DFT results

crystal & space group & system & method & remark & result & experiment \\
\hline
Cs2InAlH6 & Fm-3m & - & DFT-r2SCAN & - & ρ 4.06 g/cm3; E$_{hull}$ (compound itself excluded from the hull) 127 meV per atom; cohesive energy E$_c$ 2.30 eV atom⁻¹ & - \\
NiAgIr$_2$ & P4/mmm & - & PET-OMat-S (machine-learned potential) & - & elastic stiffness c44 105.1 GPa; VRH Poisson's ratio 0.339; polycrystalline P-wave velocity 4.529 km s⁻¹; v$_t$ (polycrystal) 2.237 km s⁻¹; θ$_D$ from the mean sound velocity 307.9 K & - \\
In2TeSe & R-3m & - & DFT-PBE & - & net magnetization 0.00 μB/atom & - \\
Lu$_2$HfB$_6$ & R-3m & - & DFT-PBE & doubtful: it includes the strain energy of another functional's geometry & enthalpy of formation -0.79 eV atom⁻¹ & - \\
NdOs$_2$Si$_2$ & I4/mmm & - & DFT-PBE & - & ρ 11.00 g/cm3; E$_{hull}$ (compound itself excluded from the hull) -77 meV per atom; total DOS at the Fermi energy 0.54 per eV per atom & - \\
Ca$_2$CuFeO$_4$ & Imma & - & r2SCAN+rVV10 & - & largest atomic magnetic moment 3.67 μB; saturation magnetisation μ_0M_s 0.00 T; energetic preference for ferromagnetism over the lowest-lying alternative ordering -103.7 meV per magnetic atom & - \\
Ca$_3$La & Pm-3m & - & r2SCAN+D4 & - & V/N 42.3 Å³/atom & - \\
BaAl$_2$Se$_4$ & Cccm & gap: G0W0, wavelength: 230, thickness: 500 & r2SCAN with independent particles and G0W0's gap & - & spread in the absorption edge across light polarizations 0.14 eV; absorption coefficient at 230 nm 6.00 per μm; high-frequency dielectric constant ε$_∞$ in the independent-particle approximation 4.45; V$_d$ 25.3 & - \\
CuSnO$_2$ & P4mm & free-standing 2D crystal, 4-layer slab & rev-vdW-DF2 & doubtful & cleavage energy 0.37 J m⁻² & - \\
YCrI & P-3m1 & - & r2SCAN+rVV10 & - & ρ 5.04 g/cm3; cohesive energy E$_c$ 3.84 eV atom⁻¹; total DOS at the Fermi energy 0.236 per eV per atom & - \\
HfTi2N3Cl3 & Aea2 & - & r2SCAN+rVV10 & - & ρ 4.17 g/cm3; E$_{hull}$ (compound itself excluded from the hull) 28 meV per atom; cohesive energy E$_c$ 5.83 eV atom⁻¹ & - \\
HfZrGe$_2$O$_8$ & I-4 & (001) biaxial strain, ε = +2% & TPSS & - & computed band gap 3.79 eV & - \\
Ca$_2$FeNbO$_6$ & R3 & - & PBE+U & - & ρ 4.39 g/cm3 & - \\
Sr$_2$Rh$_5$B$_4$ & Fmmm & - & DFT-r2SCAN & - & net magnetization 0.00 μB/atom & - \\
δ′-niobium(III) nitride & P6$_3$/mmc & (0001) biaxial strain, ε = +2.4% & revPBE & - & electronic density of states near the Fermi level (within about 0.2 eV) 0.237 states/eV per atom; average Fermi velocity 4.811 10⁵ m/s & - \\
Li4UO5 & I4/m & - & r2SCAN+rVV10 & - & net magnetization 0.00 μB/atom & - \\
aluminium trichloride & C2/m & free-standing 2D crystal, 1 ML & HSE06@PBE & - & computed lowest direct bandgap 7.110 eV & - \\
caesium hexafluoroantimonate & R-3 & constrained to the CsBrF$_6$ lattice & DFT-r2SCAN & - & electron band mass 0.86 m₀ & - \\
mercury(II) telluride & P3$_2$21 & - & r2SCAN+D4 & without LO-TO splitting & highest optical phonon frequency at Γ 174 cm^-1 & HgTe (zinc blende, F-43m): highest zone-centre phonon 116 cm⁻¹ (film, 1.5 K, resonant Raman scattering) \\
B33 ZrNi & Cmcm & (001) surface, 8.1 Å film & revPBE & - & computed band gap 0.00 eV & bulk ZrNi (CrB type, Cmcm): band gap 0 eV (a metal, no gap) \\
Ge$_7$Si & Amm2 & $\mathrm{Ge_{Si}}^{0}$ center, cell size N$_{atoms}$ = 32 & DFT-HSE06 & - & computed maximum gap around the Fermi energy 0.821 eV; computed E$_{gap}$ (HOMO-LUMO) 0.821 eV & - \\
Nb$_2$S$_4$IBr$_3$ & Cm & - & r2SCAN+rVV10, averaged at 300 K & - & avg. m$_h$* 0.83 m₀ & - \\
Lu & P63/mmc & - & DFT-PBE & without LO-TO splitting & highest optical phonon frequency at Γ 121 cm^-1 & - \\
NaTl-type LiZn & Fd-3m & - & anisotropic Eliashberg theory in PBEsol & - & critical temperature within the anisotropic Migdal–Eliashberg formalism 0.4 K & - \\
Hf$_2$Ni$_2$Sn & P4$_2$/mnm & - & DFT-r2SCAN & - & ρ 11.86 g/cm3; E$_{hull}$ (compound itself excluded from the hull) 30 meV per atom; cohesive energy E$_c$ 5.64 eV atom⁻¹; total DOS at the Fermi energy 0.43 per eV per atom & - \\
θ-CuGa$_2$ & - & (001) biaxial strain, ε = -2.25% & DFT-PBEsol & - & lattice parameter a 2.746 Å; c 5.814 Å; ρ 7.691 g/cm3; average nearest-neighbor distance 2.504 Å; shortest center-to-vertex distance in the Ga coordination polyhedron 2.476 Å; first-shell Ga bond distance (max.) 2.746 Å & unstrained CuGa2 (tetragonal, P4/mmm): a = 2.83, c = 5.84 Å (cell with 3 atoms) \\
Cu3SbSe3 & R-3 & - & r2SCANh & - & computed lowest direct bandgap 1.30 eV; ρ 6.07 g/cm3 & - \\
TlFeSe2 & C2/m & - & DFT-PBE & - & enthalpy of formation -0.37 eV atom⁻¹ & - \\
LiNiH$_3$ & Pm-3m & - & DFT-r2SCAN & - & net magnetization 0.00 μB/atom & - \\
SrRh$_2$Zn$_2$ & I4/mmm & - & DFT-PBE & - & net magnetization 0.00 μB/atom & - \\
calcium dibromide & Pnma & - & DFT-r2SCAN & - & electronic part of the relative permittivity at the r²SCAN level 3.68 & - \\
Li$_2$HgPb & Fm-3m & - & isotropic Eliashberg theory in PBEsol & - & T$_c$ (isotropic Migdal–Eliashberg) 2.6 K & - \\